- Cu7Ag intermetallic (space group Fm-3m, no. 225): DFT-LDA E_form 0.07 eV atom⁻¹
- zinc-blende ZnS (space group F-43m): r2SCAN meta-GGA E_form -0.98 eV atom⁻¹; vs experiment: formation enthalpy -206.1 kJ/mol
- C6H11N3 (space group C2/c, no. 15): r2SCAN+rVV10 E_form -0.11 eV atom⁻¹
- Ba2Ag15Ga2 intermetallic (space group R-3m, no. 166): r2SCAN meta-GGA E_form -0.09 eV atom⁻¹
- ordered K0.5Li0.5BeBi (space group P-3m1, no. 164): r2SCAN meta-GGA E_form -0.15 eV atom⁻¹
- Fe2OsBr8 (iron osmium bromide) (space group C2/m, no. 12): r2SCAN+U+rVV10 E_form -0.45 eV atom⁻¹
- Hg3SeS2 (space group Cc, no. 9): HSE06 hybrid DFT E_form -0.27 eV atom⁻¹
- V2Ni (space group I4/mmm): r2SCAN meta-GGA E_form -0.03 eV atom⁻¹
- CsOH (space group Cmc21): DFT (PBE) E_form -1.28 eV atom⁻¹; vs experiment: CsOH (Cmcm): formation enthalpy -1.441 eV/atom (298 K)
- C8H14F3PS (space group P-1, no. 2): r2SCAN+rVV10 E_form -0.37 eV atom⁻¹
- Ti3Rh2NiGaAl2 (space group Amm2): r2SCAN+rVV10 E_form -0.76 eV atom⁻¹
- Na2Se5 (sodium selenide) (space group C2/m, no. 12): SevenNet-l3i5 (machine-learned potential) E_form -0.48 eV atom⁻¹